* Ca₂RhTiO₆ (P2₁/c): r²SCAN bulk modulus K 191 GPa
* Sc₂Mo₃O₁₂ (Pbcn), Nb dopant on a Mo site (Nb_Mo), on the 8d position, fractional coordinates 0.14, 0.4, 0.38: r2SCAN with HSE06 band edges ε(+2/-1) − Ev 1.38 eV, Ec − ε(+2/-1) 3.76 eV
* ordered Hf₀.₅Ti₀.₅Ir (Imma): PBEsol bulk modulus K 224 GPa
* GaAs/Al0.4375Ga0.5625As0.25P0.75 on GaAs(001): HSE06 + SOC ΔEc (second layer relative to the first layer) 0.0356 eV, ΔEv (first layer relative to the second layer) 0.474 eV, calculated band gap Eg of the first layer 1.30 eV, calculated band gap Eg of the second layer 1.81 eV
* Au₃Sb₂Te₂ (P1̄): r2SCAN+rVV10 density of states at the Fermi energy 0.29 per eV per atom
* NaYbAsS₄ (Ama2): r²SCAN ΔE_hull 91 meV per atom, cohesion energy 3.63 eV/atom, calculated density 4.17 g/cm3, formation energy with SOC -1.082 eV/atom
* TiCl2, V substituting for Ti in a sheet, 1 in 12: r²SCAN lattice constant a 3.321 Å, thickness d from the bottommost to the topmost atom 3.176 Å, ⟨d⟩ from the doped site to its 6 NNs 2.466 Å, change in the in-plane area per atom 3.469 %
* Ba₂SrGeO (P4/mmm): r2SCAN+rVV10 reflectance at 450 nm 37 %, reflectance at 550 nm 37 %, reflectance at 633 nm 37 %, reflectance at 650 nm 38 %
* Hf₆Zr₂Mn (P6̄2m): r²SCAN density of states at the Fermi energy 0.78 per eV per atom
* MnCr₂HfS₆ (R3): r²SCAN volume 18.6 Å³ per atom
* amorphous SiN₀.₅₃₈ (2.270 g/cm3): r2SCAN+rVV10 (remark: a learned potential made the glass; this method failed its lab check; its conductivities tend to be low) AF thermal conductivity at 600 K 0.875 W/(m·K)
* Im3̄m sodium(110)/I4̄ Ti₃Ge(110) stack: r2SCAN+rVV10 W_sep 0.988 J/m², shortest interatomic distance across the interface 2.97 Å, contact potential difference -0.822 eV
* beta-ZrSi, Ga dopant on a Si site (Ga_Si), 1 out of 12: vdW-DF2 DOS within ~0.4 eV of EF 0.337 states/eV per atom
* Hf6RuN (P-1): r²SCAN hafnium 5d density of states at the Fermi energy per eV per hafnium atom 0.47, ruthenium 4d density of states at the Fermi energy per eV per ruthenium atom 0.19, nitrogen 2p density of states at the Fermi energy per eV per nitrogen atom 0.051
* NiPtGeO₅ (P2₁/c): r2SCAN+U calculated smallest direct gap 1.56 eV
* PdSb₂ (Pa3̄): PBEsol + SOC intrinsic resistivity at 300 K 37.0 μΩ·cm [observed: resistivity = 75.9 μΩ cm (pyrite-type cubic, single crystal, 300 K, four-probe resistivity)]